At the r2SCAN+rVV10 level, orthorhombic Ga2Se3 [Imm2, #44] shows a B_0 of 38 GPa. In experiments on Ga2Se3 (Cc), the bulk modulus is 51 GPa (powder, high-pressure X-ray diffraction).

At the r2SCAN+rVV10 level, Cs2RbLaBr6 [P21/c, #14] shows a formation enthalpy of -2.14 eV per atom.

According to DFT (r2SCAN), Zr6VSb2 [P-62m, #189] has a g(E_F) of 0.76 per eV per atom.

At the r2SCAN with hybrid band edges level, a-Ba0.8Al0.2O1.1 on top of 4H-SiC (remark: a learned potential made the glass) shows a VBO (barrier for holes from 4H-SiC into Ba0.8Al0.2O1.1) of 1.05 eV.

According to DFT (r2SCAN), Y5Ga2Ge [I4/mcm, #140] has an interband ε_2 at 0.5 eV of 54, an interband ε_2 at 0.75 eV of 29, an interband ε_2 at 1 eV of 27, an interband ε_2 at 1.25 eV of 32, an interband ε_2 at 1.5 eV of 26 and an interband ε_2 at 2 eV of 11.

According to DFT (r2SCAN), BaCu2Zn2 [C2/c, #15] has an unscreened Drude ħω_p of 3.66 eV, a minimum unscreened ħω_p over polarizations of 3.49 eV, a first (lowest) plasmon energy of 10.15 eV, a negative of the ratio of the real to the imaginary part of the permittivity at 633 nm of 0.64, an opaque-surface solar absorptance α_sol of 35 % and a daylight transmittance of a 10 nm film of 38 %.

At the r2SCAN+rVV10 level, Sb-121 Moessbauer spectrometry of Y2Sc3Sb2 [C2/m, #12] shows a δ(Sb) relative to InSb of 1.84 mm/s, a Mössbauer quadrupole coupling of antimony of -3.27 mm/s and a η_Q(Sb) of 0.93.

At the DD-r2SCANH level, B2O3 [P32, #145] shows a computed band gap E_g of 12.78 eV. As measured, B2O3 (α, hexagonal, P3121) has a band gap of 9.0 eV.